Computed values

[r²SCAN+rVV10] VSe₂ [R3̄m]: volume dependence of the magnetic moment, ∂ln m/∂ln V = 0.50, bulk modulus (K) = 32.7 GPa; vs measured: VSe2 (1T trigonal, P-3m1): bulk modulus 46.5 GPa (300 K, high-pressure powder x-ray diffraction)
[DFT (r2SCAN)] Ni₃Pt [P6₃/mmc]: V_zz at the Ni nucleus = -2.12 ×10²¹ V/m², EFG asymmetry parameter η at the Ni site = 0.46, modulus of the nickel nuclear quadrupole coupling e²Qq/h = 8.29 MHz, highest zero-field quadrupole resonance frequency of the Ni nuclei = 4.29 MHz
[DFT (r2SCAN)] Zr₂TlN (202̄1) surface [P6₃/mmc]: specific surface energy = 1.5 J m⁻²
[r²SCAN+rVV10] CsCl-type SmRh(111) covered by 413 MAX phase AlTi₄N₃(0001): ideal work of separation (W_sep) = 3.85 J m⁻², shortest distance across the interface = 2.55 Å, Φ(AlTi₄N₃) − Φ(SmRh) = 1.19 eV